Calculated properties

Task: estimate the r²SCAN+rVV10 shifted to the HSE06 gap result for ScRbGeBr$_{6}$ in P312, No. 149.
Answer: direct optical absorption onset E$_{onset}$ at 1 μm⁻¹ 3.82 eV, calculated E$_{onset}$ − E$_{g}$ 0.03 eV, direct optical absorption onset E$_{onset}$ at 10 μm⁻¹ 3.82 eV, linear absorption coefficient (direct transitions, 589 nm) 0.00 per μm and maximum theoretical PV efficiency for a 0.5-micrometer-thick absorber (direct absorption only) 0.2 %

Q: What does DFT (r2SCAN) give for V$_{2}$Hf$_{4}$O in Fd$\bar{3}$m, No. 227?
A: The bulk elastic modulus is 125 GPa.

Task: estimate the DFT (r2SCAN) result for AuPdRhV in P4mm, No. 99.
Answer: DOS(E$_{F}$) (with SOC) 0.67 per eV per atom

Q: What does r²SCAN+rVV10 with HSE06 band edges give for rhombohedral KErS$_{2}$(0001)/cubic HfO$_{2}$(111) (remark: 4f levels left out)?
A: The valence band discontinuity ΔE$_{v}$ (positive if higher in KErS$_{2}$) is 4.75 eV and the conduction band discontinuity ΔE$_{c}$ (positive if higher in KErS$_{2}$) is 2.52 eV.

Q: What does r²SCAN+rVV10 give for VHfTe$_{4}$ in P2/m, No. 10?
A: The magnitude of the V quadrupole coupling constant is 4.34 MHz and the highest V NQR frequency is 0.832 MHz.

Task: estimate the r²SCAN+rVV10 result for C$_{7}$H$_{19}$IN$_{2}$ in P2$_{1}$, No. 4.
Answer: occupation n_5p per I atom 5.7 and VBM-referenced center of mass of the occupied I 5p partial DOS -0.22 eV

Q: What does DFT (LDA) give for MnCaAs in P4/nmm, No. 129 (pressurized to 4.5 GPa)?
A: The mean density of states in a window of roughly ±0.2 eV centred on E$_{F}$ is 0.534 states/eV per atom, the electron spin polarization in an energy window around E$_{F}$ is -18.54 % and the maximum local spin moment is 1.819 Bohr magnetons.

Q: What does hybrid DFT (HSE06) give for electrons in HoCuPb in P63mc?
A: The thermoelectric power at 600 K and a carrier density of 1e+18 cm⁻³ is -19 μV/K, the thermoelectric power at 600 K and a carrier density of 1e+19 cm⁻³ is -19 μV/K, the thermoelectric power at 600 K and a carrier density of 1e+20 cm⁻³ is -20 μV/K and the thermoelectric power at 600 K and a carrier density of 1e+21 cm⁻³ is -21 μV/K.

Q: What does DFT (r2SCAN) give for Sr2InTeO6 in P21/c?
A: The lightness in the CIE L*a*b* color space is 37, the CIELAB a* is 1, the yellowness (b*) is 5 and the C* value in CIELAB color space is 5.

Q: What does r²SCAN+rVV10 give for Y7Bi4 in C2/m?
A: The DOS(E$_{F}$) (with SOC) is 0.65 per eV per atom.

Q: What does DFT (r2SCAN) give for the (0001) face of MAX-phase GaNb$_{2}$C?
A: The E$_{surf}$ is 2.4 J m⁻².

Task: estimate the r²SCAN+rVV10 with HSE06 band edges result for orthorhombic SrBi$_{2}$Ta$_{2}$O$_{9}$(110)/hexagonal MoS$_{2}$(0001).
Answer: valence band discontinuity ΔE$_{v}$ (positive if higher in SrBi$_{2}$Ta$_{2}$O$_{9}$) -1.43 eV and conduction band discontinuity ΔE$_{c}$ (positive if higher in SrBi$_{2}$Ta$_{2}$O$_{9}$) 0.862 eV

Q: What does DFT (PBEsol) give for VTiF$_{6}$ in I4/mmm, No. 139?
A: The formation energy from the elements is -3.2 eV atom⁻¹.

Task: estimate the DFT (r2SCAN) result for U$_{2}$K$_{5}$O$_{4}$F$_{9}$ in C2/c, No. 15.
Answer: hole mass 27° off the ab-plane normal 37 mₑ and effective hole mass parallel to b 40 mₑ

Q: What does DFT (r2SCAN) give for SrY2Mg3 in P4/mmm?
A: The average QTAIM atomic volume of Sr is 24.8 Å3, the average QTAIM atomic volume of Y is 24.8 Å3 and the average QTAIM atomic volume of Mg is 36.2 Å3.

Task: estimate the DFT (r2SCAN) result for AuY$_{3}$O$_{6}$ in P$\bar{1}$, No. 2.
Answer: average self-force constant of Y 226 N/m, average self-force constant of Au 464 N/m and average self-force constant of O 187 N/m

Q: What does DFT (PBEsol) give for Y2PdGa in P4/mmm?
A: The bulk elastic modulus is 84 GPa.

Q: What does r²SCAN with HSE06 band edges give for a missing O atom in Zn$_{4}$B$_{6}$O$_{13}$ in I$\bar{4}$3m, No. 217 (Wyckoff position 24g (0.14, 0.14, 0.42), chemical potential limit giving the lowest defect formation energy) (remark: further charges may be stable)?
A: The ΔE$_{f}$(q = +2) with the Fermi energy at the VBM is -4.71 eV, the ΔE$_{f}$(q = +1) with the Fermi energy at the VBM is -0.87 eV and the ΔE$_{f}$(q = 0) with the Fermi energy at the VBM is 2.56 eV.

Q: What does DFT (LDA) give for C$_{5}$H$_{10}$N$_{10}$O$_{2}$ in P$\bar{1}$, No. 2 (remark: doubtful)?
A: The m$_{e}$* is 5.75 mₑ.

Q: What does DFT (r2SCAN) give for CdCsPO$_{4}$ in P2$_{1}$, No. 4?
A: The distance between the nearest phosphorus and oxygen atoms is 1.54 angstrom, the distance between the nearest cadmium and oxygen atoms is 2.16 angstrom and the distance between the nearest cesium and oxygen atoms is 2.93 angstrom.

Task: estimate the r²SCAN+rVV10 result for AlRbCs$_{2}$As$_{2}$ in Ibam, No. 72.
Answer: bulk elastic modulus 18 GPa

Task: estimate the r²SCAN+D3(BJ) result for SnTeS4 in P-1 (-0.5% biaxial strain in the (100) plane).
Answer: harmonic mean of the directional hole effective masses 0.956 mₑ, energy relative to the unstrained structure 0.312 meV per atom and direction-averaged in-plane stress σ$_{ip}$ (positive for tension) -0.352 GPa

Q: What does rigid-ion Morse (force field) give for rock-salt SrO in Fm$\bar{3}$m, No. 225?
A: The cell volume per atom is 17 Å³ per atom.
In the lab, it shows a volume of 17.01 Å³/atom (diffraction).

Task: estimate the r²SCAN+rVV10 result for P42/mnm TaO2(110) on P6/mmm NbAu2(10-10).
Answer: work of separation 2.95 J m⁻², shortest interatomic distance across the interface 2.10 angstrom and contact potential difference V$_{CPD}$ 0.66 eV

Q: What does r²SCAN + spin-orbit coupling give for electrons in the conduction band of RhSbS in P2$_{1}$3, No. 198 (remark: The undoped crystal's own electrons and holes change the coefficient by 10 μV/K or more up to 10¹⁹ per cm³ at 900 K, and the second set's often at heavier doping and lower temperature too. Those values hang on the gap, and on giving electrons and holes the same relaxation time. r2SCAN usually makes a gap too narrow. HSE06 gives these bands a gap of 1.43 eV)?
A: The thermoelectric power at 600 K and a carrier density of 1e+18 cm⁻³ is -786 μV/K, the thermoelectric power at 600 K and a carrier density of 1e+19 cm⁻³ is -589 μV/K, the thermoelectric power at 600 K and a carrier density of 1e+20 cm⁻³ is -391 μV/K and the thermoelectric power at 600 K and a carrier density of 1e+21 cm⁻³ is -196 μV/K.

Q: What does r²SCAN+U give for UK$_{3}$I$_{2}$Br$_{6}$ in C2/m, No. 12?
A: The VBM offset between the two spin channels is 0.01 eV and the E$_{CBM}$(opposite spin) − E$_{CBM}$ is 0.74 eV.

Q: What does DFT (PBEsol) give for marcasite-type OsP2 in Pnnm?
A: The b lattice parameter is 5.889 angstrom.
In experiments on it, a = 5.084, b = 5.874, c = 2.904 Å (120 K, diffraction, on the paper's own axes).

Task: estimate the DFT (r2SCAN) result for SnIn$_{9}$Ca$_{2}$ in P4/mmm, No. 123.
Answer: occupation n_5s per In atom 1.3, occupied In 5s band centre relative to E$_{F}$ -4.88 eV, occupation n_5p per In atom 2.0, occupied In 5p band centre relative to E$_{F}$ -3.05 eV, occupation n_5s per Sn atom 1.6 and occupied Sn 5s band centre relative to E$_{F}$ -6.33 eV

Q: What does DFT (r2SCAN) give for Zn$_{4}$Cu$_{4}$Pt in I4/mmm, No. 139?
A: The plasma frequency is 7.57 eV, the rms band velocity at the Fermi level is 9.59 ×10⁵ m/s, the λ × ρ$_{0}$ is 8.58 ×10⁻¹⁶ Ω m², the lowest plasma frequency ω$_{p}$ is 7.42 eV, the maximum plasma frequency is 7.86 eV and the resistivity × MFP along the best axis is 8.35 ×10⁻¹⁶ Ω m².

Q: What does r²SCAN+D4 give for Ge$_{4}$Te$_{3}$Se in P$\bar{1}$, No. 2?
A: The shear modulus μ is 14 GPa and the modulus of elasticity is 36 GPa.

Task: estimate the r²SCAN+U result for FeLiP$_{2}$O$_{7}$ in P2$_{1}$, No. 4.
Answer: E$_{hull}$ 0.0 meV per atom and calculated density 3.04 g/cm3

Q: What does r²SCAN+U give for Ba3MnTi2O8 in P-3m1?
A: The distance between the nearest titanium and oxygen atoms is 1.78 angstrom, the distance between the nearest manganese and oxygen atoms is 2.20 angstrom and the distance between the nearest barium and oxygen atoms is 2.46 angstrom.